Calculated properties

- InAg$_2$Au (space group No. 164): PBEsol+D3(BJ) density of states within about 0.2 eV of the Fermi energy 0.290 states/eV per atom, average v$_F$ 10.20 10⁵ m/s
- Re$_3$Ce$_2$Si$_5$ (space group No. 128): r2SCAN E$_{form}$ -0.62 eV per atom
- BeBaAsH (space group No. 129): r2SCAN net magnetization 0.00 Bohr magnetons per atom
- TiZrN$_2$ (space group No. 166): LDA mean atomic volume 10.3 Å³/atom
- ZrP (space group Fm-3m): r2SCAN density of states within about 0.2 eV of the Fermi energy 0.442 states/eV per atom, average v$_F$ 8.313 10⁵ m/s
- PbCsAs (space group No. 186): r²SCAN+rVV10 E$_{form}$ -0.48 eV per atom
- CuV2O6 (space group I4122): r²SCAN+U D$_{calc}$ 1.45 g/cm3, formation energy ΔE$_{cp}$ relative to the most competing phases 89 meV per atom
- ReMoN (space group No. 187): r2SCAN mean atomic volume 11.7 Å³/atom
- Pd$_5$La (space group No. 191): PBEsol with the coupling to phonons Sommerfeld coefficient 21.23 mJ/(mol K²)
- Gd2S3 (space group Pnma): r2SCAN site magnetic moment (max.) 6.99 μB, magnetic polarization J 0.00 T, energy of the lowest non-ferromagnetic order relative to the ferromagnetic state -2 meV per magnetic atom
- Ni$_2$Mn (space group No. 139): r²SCAN+rVV10 E$_{form}$ -0.13 eV per atom
- Ge$_5$Si (space group No. 156), (11-20) biaxial strain, ε = +0.75%: PBEsol (remark: without LO-TO splitting) highest-frequency Γ mode without LO–TO splitting 386 cm^-1
- TlLi$_3$Te$_3$ (space group No. 221), Cd$_{\mathrm{Tl}}$ center, substituted fraction x = 1/4: r2SCAN (remark: doubtful) density of states within about 0.4 eV of the Fermi energy 0.385 states/eV per atom
- diyttrium carbide (space group No. 166), ε = +3% along [0001], all other strain components zero: PBEsol min. optical phonon freq. at Γ (imag. as negative) 133.7 cm^-1, phonon contribution to the basal-plane electrical resistivity at 300 K 33.25 μΩ cm, phonon resistivity ρ$_{ph}$ parallel to c at T = 300 K 111.8 μΩ cm, EPC constant λ 0.289, electron MFP at 300 K 4.934 nm; vs expt.: unstrained Y2C (R-3m): resistivity 217 μΩ cm (polycrystal, 300 K), resistivity 446 μΩ cm (293 K)
- Sn$_2$KSe$_4$ (space group No. 8): r²SCAN+rVV10 electron band mass 0.71 mₑ
- K2PtHg (space group Fm-3m): LDA mean atomic volume 25.8 Å³/atom
- MgTi2N2 (space group P-3m1): r2SCAN D$_{calc}$ 4.21 g/cm3, formation energy ΔE$_{cp}$ relative to the most competing phases 344 meV per atom, E$_{coh}$ 5.34 eV per atom, D(E$_F$) 0.67 per eV per atom
- VO (space group Pbcm), double counting: following, kelvin: 600: PBEsol+DMFT at 600 K magnetic-ion contribution to the states at the poorer edge of the DMFT gap (0 if there is no gap or a wide band sets it) 92 %
- Zr4Nb5Ga (space group P4mm): PBE bulk modulus K 122 GPa
- Ti$_2$Sc$_2$O$_7$ (space group No. 12): r2SCAN D$_{calc}$ 3.43 g/cm3, E$_{coh}$ 6.95 eV per atom
- CdBiO$_2$I (space group No. 38): G0W0 with spin-orbit coupling computed band gap E$_g$ 2.80 eV; vs expt.: CdBiO2I (alloy, I4/mmm): band gap 2.52 eV (nanostructure, optical absorption edge)
- WSSe (space group P-3m1), sheet, 2 layers: PBE+D3(BJ) cleaving energy 0.56 J/m2
- 3R-RhCuO$_2$: r2SCAN mean atomic volume 11.7 Å³/atom; vs expt.: volume 11.71 Å³/atom (diffraction)
- Ag$_2$B$_3$AsS$_8$ (space group No. 81): HSE06 computed band gap E$_g$ 1.63 eV
- FeCuRb$_2$Cl$_6$ (space group No. 225): r²SCAN+U+rVV10 D$_{calc}$ 3.57 g/cm3, formation energy ΔE$_{cp}$ relative to the most competing phases 19 meV per atom
- TlSbO$_2$ (space group No. 13): r²SCAN+rVV10 D$_{calc}$ 7.59 g/cm3, E$_{coh}$ 3.93 eV per atom
- VTaO$_5$ (space group No. 63): LDA net magnetization 0.00 Bohr magnetons per atom
- metacinnabar (mercury sulfide): PET-OMAD-S (machine-learned potential) Poisson's ratio ν$_H$ in the Hill approximation 0.390, speed of sound (longitudinal, polycrystalline) 3.175 km/s, transverse sound velocity v$_t$ of the polycrystalline aggregate 1.347 km/s, θ$_D$^el 154.4 K; vs expt.: HgS (cinnabar, P3121): longitudinal speed of sound 2.4 km/s, transverse speed of sound 1.27 km/s; HgS (phase not stated): Debye temperature 152 K (calorimetric, extrapolated to 0 K)
- Sr2PtAgP2 (space group Pmma): r²SCAN+rVV10 net magnetization 0.00 Bohr magnetons per atom
- NiK$_2$SiSe$_4$ (space group No. 1): HSE06 computed smallest direct gap 2.36 eV
- LiScS2 (space group R-3m), +2.25% uniaxial strain along [1-100]: LAK computed band gap E$_g$ 2.10 eV
- sphalerite (zinc sulfide): PBEsol bulk modulus K 80 GPa; vs expt.: bulk modulus 76 GPa (cubic ZnS type, mean cation polyhedral modulus, equals crystal's by symmetry)